At the r2SCAN level, Ga6FeSi2 (P-62m) shows a largest atom-resolved magnetic moment of 1.47 μB, a saturation magnetization of 0.00 T, a modulus of the electron spin polarization P(E_F) of 0.00 % and an energy of the lowest non-ferromagnetic order relative to the ferromagnetic state of -26 meV per magnetic atom.
At the r2SCAN level, SnMg2Gd (I4/mmm) (remark: the magnetic order is undecided) shows a largest atom-resolved magnetic moment of 7.36 μB, a saturation magnetization of 0.92 T and a modulus of the electron spin polarization P(E_F) of 24 %.
At the r2SCAN level, Heusler FeCo2Ge shows a largest atom-resolved magnetic moment of 3.12 μB, a saturation magnetization of 1.51 T, a modulus of the electron spin polarization P(E_F) of 100 % and an energy of the lowest non-ferromagnetic order relative to the ferromagnetic state of 179 meV per magnetic atom. As measured, FeCo2Ge (Fm-3m) has a saturation moment per atom of 1.525 μB (polycrystal, magnetometry).
At the r2SCAN level, NiCoAs2 (Pmma) shows a largest atom-resolved magnetic moment of 0.75 μB, a saturation magnetization of 0.00 T, a modulus of the electron spin polarization P(E_F) of 0.00 % and an energy of the lowest non-ferromagnetic order relative to the ferromagnetic state of -9 meV per magnetic atom.
At the PBEsol level, Ni3Pd5Ag (I4mm) (remark: the magnetic order is undecided) shows a largest atom-resolved magnetic moment of 0.86 μB, a saturation magnetization of 0.36 T, a modulus of the electron spin polarization P(E_F) of 73 % and an energy of the lowest non-ferromagnetic order relative to the ferromagnetic state of 0.0 meV per magnetic atom.
According to r2SCAN, CoLaN3 (P2_1/m) has a largest atom-resolved magnetic moment of 1.18 μB, a saturation magnetization of 0.00 T, a modulus of the electron spin polarization P(E_F) of 0.00 % and an energy of the lowest non-ferromagnetic order relative to the ferromagnetic state of -110 meV per magnetic atom.
According to r2SCAN, Co8La3 (Im-3m) has a largest atom-resolved magnetic moment of 1.90 μB, a saturation magnetization of 0.74 T, a modulus of the electron spin polarization P(E_F) of 47 % and an energy of the lowest non-ferromagnetic order relative to the ferromagnetic state of 49 meV per magnetic atom.
According to r2SCAN, Ni4NaO5 (C2/m) has a largest atom-resolved magnetic moment of 1.58 μB, a saturation magnetization of 0.00 T, a modulus of the electron spin polarization P(E_F) of 0.00 % and an energy of the lowest non-ferromagnetic order relative to the ferromagnetic state of -62 meV per magnetic atom.